Reported measurements

compound	unit cell volume (experimental) [Å³]
Rb3Sb2Br9 (P-3m1, Z = 1, diffraction)	530.4
NdPt4Ge12 (filled skutterudite, Im-3, 34 atoms per cell)	636.5
Nb (bcc, Im-3m, 2 atoms per cell)	36.13
DyCrO4 (I41/amd, Z = 4, diffraction)	320.1
Ti3Au (L1_2, Pm-3m, Z = 1)	68.72
TaSi2 (CrSi2 type, hexagonal, P6222, 9 atoms per cell)	130.1
PbC6O3N4H6 (P21/c, Z = 4, 298 K, diffraction)	857.5
C4H2CuN2S2 (P42/mmc, Z = 4, 100 K, diffraction)	770.8
C5H2F (P21/c, 32 atoms per cell, 180 K, diffraction)	367.6
CdTe (zinc-blende, F-43m, Z = 4)	272.9
CuS (hexagonal covellite, P63/mmc, 12 atoms per cell, 300 K, Guinier powder X-ray diffraction)	203.5
Dy2Ti2O7 (Fd-3m, Z = 8, X-ray diffraction)	1038